| composition | volume of the conventional unit cell, measured |
|---|---|
| CaMg(CO3)2 (dolomite, R-3, hexagonal axes, Z = 3, natural crystal, Mg site 1% Ca) | 320.2 Å³, or 10.67 Å³ per atom |
| CdTe (F-43m, 8 atoms per cell, 300 K) | 272.5 Å³, or 34.06 Å³ per atom |
| Cu2CdSiTe4 (tetragonal, I-42m, 16 atoms per cell) | 441.6 Å³, or 27.60 Å³ per atom |
| C8H9ClN2 (P-1, 40 atoms per cell, 295 K, diffraction) | 413.4 Å³, or 10.34 Å³ per atom |
| MgPb2TeO6 (cubic, Fm-3m, Z = 4, powder, 298 K) | 510.8 Å³, or 12.77 Å³ per atom |
| ScGa2Ni (Cmcm, 16 atoms per cell, diffraction) | 249.4 Å³, or 15.59 Å³ per atom |
| Na (Im-3m, 2 atoms per cell) | 75.42 Å³, or 37.71 Å³ per atom |
| Sr2CoO2Cu2Se2 (I4/mmm, Z = 2, powder X-ray diffraction) | 300.9 Å³, or 16.72 Å³ per atom |
| Tl (α, P63/mmc, 2 atoms per cell) | 57.18 Å³, or 28.59 Å³ per atom |
| PoO2 (Fm-3m, Z = 4, diffraction) | 183.9 Å³, or 15.33 Å³ per atom |
| Ru2B3 (W2B5 type, P63/mmc, Z = 2, arc-melted, X-ray powder diffraction) | 93.57 Å³, or 9.36 Å³ per atom |
| C10H20MnO12 (P-1, 43 atoms per cell, 293 K, diffraction) | 386.4 Å³, or 8.99 Å³ per atom |
| C4H10I3NZr (P-1, Z = 2, 223 K, diffraction) | 574.9 Å³, or 15.13 Å³ per atom |
| CuC6N3ClO2 (Pca21, 52 atoms per cell, diffraction) | 912.6 Å³, or 17.55 Å³ per atom |
| Dy2O3 (cubic C-type (bixbyite), Ia-3, 80 atoms per cell) | 1214 Å³, or 15.17 Å³ per atom |
| CuInSe2 (chalcopyrite, I-42d, Z = 4) | 386.9 Å³, or 24.18 Å³ per atom |
| LiLuS2 (R-3m, hexagonal axes, Z = 3) | 231.8 Å³, or 19.32 Å³ per atom |
| Cu2ZnSnS4 (kesterite, I-4, 16 atoms per cell, 300 K) | 319.8 Å³, or 19.99 Å³ per atom |
| AsSeI (P21/c, Z = 4, diffraction) | 361.1 Å³, or 30.09 Å³ per atom |
| BaPuO3 (cubic perovskite, Pm-3m, 5 atoms per cell, X-ray powder diffraction) | 84.25 Å³, or 16.85 Å³ per atom |
| TlCl (CsCl type (B2), Pm-3m, Z = 1) | 56.76 Å³, or 28.38 Å³ per atom |
| Mg3ReH7 (P63/mmc, 22 atoms per cell, X-ray powder diffraction) | 216.8 Å³, or 9.86 Å³ per atom |
| PtO2F6 (Ia-3, 72 atoms per cell, diffraction) | 1010 Å³, or 14.02 Å³ per atom |
| NpTe (NaCl type, Fm-3m, Z = 4) | 238.1 Å³, or 29.76 Å³ per atom |